rutile (titania)
functional: HSEsol
computed band gap: 3.33 eV
measured: band gap 3.02 eV (rutile, direct)

ScI3Cl2 (C2/m)
functional: r²SCAN+rVV10
computed band gap: 1.11 eV

MnSiN2 (manganese silicon nitride) (Pna21), +3.6% biaxial strain in (001), no Poisson relaxation
functional: r2SCAN meta-GGA
computed band gap: 2.49 eV
measured: unstrained MnSiN2 (Pna21): band gap 3.5 eV (powder, diffuse reflectance)

Ti2Li10Si3O15 (Cmc21)
functional: HSE06 hybrid DFT
computed band gap: 5.46 eV

Pd2CuIn intermetallic (P-6m2), with the lattice vectors of Ag2CuIn
functional: r2SCAN meta-GGA
computed band gap: 0.00 eV

NiZn3 intermetallic (P4/mmm)
functional: r2SCAN meta-GGA
computed band gap: 0.00 eV

barium ruthenium oxide (Ba4Ru3O10) (Cmce)
functional: r2SCAN meta-GGA
computed band gap: 0.44 eV

AlIn4BP6 (P3m1)
functional: r²SCAN0
computed band gap: 0.94 eV

rock-salt indium(III) phosphide (Fm-3m)
functional: PW91
computed band gap: 0.00 eV
measured: InP (cubic (-43m), F-43m): band gap 1.35 eV

ScAl3B4O12 (R32)
functional: HSE06 hybrid DFT
computed band gap: 5.89 eV

CsCl-type RbI (Pm-3m)
functional: HSE06 hybrid DFT
computed band gap: 4.43 eV
measured: RbI (rocksalt, Fm-3m): band gap 6.1 eV

ordered Mg0.5Zn0.5O (P3m1), uniaxial strain ∥ [0001]: +4.5%, transverse dimensions constant
functional: HSE06@PBE
computed band gap: 3.37 eV
measured: Mg0.5Zn0.5O (alloy): band gap 4.5 eV (film, metastable solid solution)